At the r²SCAN shifted to the HSE06 gap level, orthorhombic H1 Li1 S1 in Pmc2_1 shows an E_onset (direct absorption, α = 1/μm) of 4.89 eV, a theoretical absorption threshold measured from the band-gap energy of 0.20 eV, an E_onset (direct absorption, α = 10/μm) of 6.54 eV, a linear absorption coefficient (direct transitions, 589 nm) of 0.00 per μm and an ideal solar conversion efficiency of a 0.5 micron thick PV cell without phonon-assisted absorption of 0.0 %.
According to DFT (r2SCAN), monoclinic F8 Te1 Zn2 in C2/m has a ΔHf of -2.3 eV atom⁻¹.
According to r²SCAN+rVV10, Cu3Ga3Te4Se2 in C2 has a single-crystal elastic constant C46 of -0.4 GPa.
At the hybrid DFT (HSE06) level, monoclinic Cd1 In2 S2 Se2 in C2 shows a theoretical band gap of 2.1 eV. In the lab, Cd1 In2 S2 Se2 (phase not stated) shows a band gap of 1.95 eV (298 K).
At the DFT (r2SCAN) level, the (13-1) surface of monoclinic Ge1 Si1 Ti1 in C2/c shows a specific surface energy of 1.6 J/m2.
At the hybrid DFT (HSE06) level, the Al(Si)-Al(Si) associate in α-quartz SiO2 in P3_221 shows a trap level Et − Ev (2-/-) of 3.39 eV and a trap depth Ec − Et (2-/-) of 4.39 eV.
According to DFT (r2SCAN), triclinic Ag1 F8 Rb6 in P-1 has an energy above the convex hull of 47 meV per atom, an E_coh per atom of 3.51 eV atom⁻¹ and a calculated density of 4.17 g/cm^3.
At the DFT (r2SCAN) level, tetragonal Al4 Co5 Zn1 in P4/mmm shows a Co 3d orbital occupancy per atom of 8.1, a cobalt 3d band centre (filled states only, Fermi level at zero) of -1.81 eV, a Zn 3d orbital occupancy per atom of 9.9, a zinc 3d band centre (filled states only, Fermi level at zero) of -7.15 eV, an Al 3p orbital occupancy per atom of 2.4 and an aluminum 3p band centre (filled states only, Fermi level at zero) of -4.27 eV.
At the r²SCAN+rVV10 level, rhombohedral Ce3 Ge1 Rb3 S8 in R-3m shows a ħω_p of 0.15 eV, an RMS Fermi velocity of 0.14 ×10⁵ m/s, a resistivity–mean free path product (ρλ) of 354 ×10⁻¹⁶ Ω m², a plasma frequency along the direction where it is lowest of 0.02 eV, an ωp,max of 0.18 eV and a ρλ product along the best axis of 239 ×10⁻¹⁶ Ω m².
According to DFT (r2SCAN), orthorhombic Ge1 Ir1 Zr1 in Pnma has an average interband ε₂ between 800 and 2500 nm of 19.
At the r²SCAN and r²SCAN+rVV10 level, Sr3In2As4 in Pnnm shows a highest polar LO phonon frequency of 227 cm⁻¹.
According to HSE06+D3, chalcostibite CuSbS2 in Pnma has a volume of 20 Å³/atom. Experiment gives CuSbS2 (Pnma) a volume of 20.70 Å³/atom (diffraction).
According to DFT (r2SCAN), orthorhombic B2 W1 in Pmmn has a CIELAB lightness L* of 75, a CIELAB a* of 1, a b* coordinate in CIELAB colour space of 2 and a CIELAB chroma C* of 2.
At the DFT (r2SCAN) level, the (10-11) surface of hexagonal Nb1 S2 Sn1 in P6_3/mmc (top layer a half-occupied layer of S, then Sn) shows a work function of 4.8 eV.
According to HSE06+BSE, triclinic C10H12N2Se4 in P-1 has a lowest direct exciton binding energy of 1.569 eV and a lowest dipole-allowed exciton energy of 2.609 eV.
According to HSE06+SOC, the InAlP (43.75% In)/InAlP (31.25% In) heterojunction on GaAs(001) has a conduction band lineup (In0.3125Al0.6875P measured from In0.4375Al0.5625P) of -0.086 eV, a valence band lineup (In0.4375Al0.5625P measured from In0.3125Al0.6875P) of -0.004 eV, a theoretical band gap Eg of In0.4375Al0.5625P of 2.177 eV and a theoretical band gap Eg of In0.3125Al0.6875P of 2.087 eV.
At the r²SCAN+rVV10 level, In3AlSb4 in P-43m shows an αV/3 at 100 K of 2.4 ppm/K, an αV/3 at 200 K of 4.5 ppm/K, an αV/3 at 300 K of 5.1 ppm/K, an αV/3 at 400 K of 5.3 ppm/K, an αV/3 at 500 K of 5.5 ppm/K and an αV/3 at 700 K of 5.5 ppm/K.
At the hybrid DFT (HSE06) level, triclinic Sc1 Se1 Te3 Y1 in P-1 shows a theoretical smallest direct gap of 1.10 eV.
At the r²SCAN+rVV10 level, monoclinic Ir1 Te4 V1 in Cm shows a single-crystal elastic constant C11 of 49.8 GPa, a single-crystal elastic constant C12 of 30.9 GPa, a single-crystal elastic constant C13 of 22.9 GPa, a single-crystal elastic constant C22 of 112 GPa, a single-crystal elastic constant C23 of 25.3 GPa and a single-crystal elastic constant C33 of 102 GPa.
According to r²SCAN+rVV10 with HSE06 band edges, the point defect Te(Cd) in monoclinic ordered Cd0.5Zn0.5Te in Cm (site 2a at 0 0 0) (remark: further charges may be stable) has an E_ZPL (hole capture, initial charge -2) of 1.22 eV, a Franck–Condon shift for hole capture at charge -2 of 0.28 eV, a mean energy of the phonons coupled to hole capture by a centre of charge -2 of 12 meV, a classical barrier for nonradiative hole capture in charge state -2 of 0.80 eV, a PL band maximum ħω_max for radiative capture of a VBM hole in charge state -2 of 0.94 eV and a FWHM at 300 K of the luminescence from hole capture by a centre of charge -2 of 0.28 eV.
At the revTPSS level, orthorhombic Pd2 Sc7 Te2 in Imm2 shows a theoretical band gap of 0.0 eV.
According to DFT (LDA), ScTe in P63/mmc (+1% biaxial strain in the (0001) plane) has a volume of 24 Å³/atom. Experimentally, unstrained ScTe (P63/mmc) has a volume of 24.71 Å³/atom (293 K, diffraction).
At the DFT (r2SCAN) level, orthorhombic Ba1 Cu1 In4 in Cmcm shows a shear modulus μ of 26.0 GPa, an elastic modulus (E) of 65.7 GPa, a Poisson's ratio σ of 0.26, a calculated density of 7.11 g/cm^3, a hydrostatic bulk modulus of 46.0 GPa and a universal anisotropy index A^U of 0.33.
According to DFT (r2SCAN), Mg2MnAl3S8 in R-3m has a shear modulus μ of 24.0 GPa, an elastic modulus (E) of 65.7 GPa, a Poisson's ratio σ of 0.37, a calculated density of 2.76 g/cm^3, a hydrostatic bulk modulus of 84.5 GPa and a universal anisotropy index A^U of 8.7.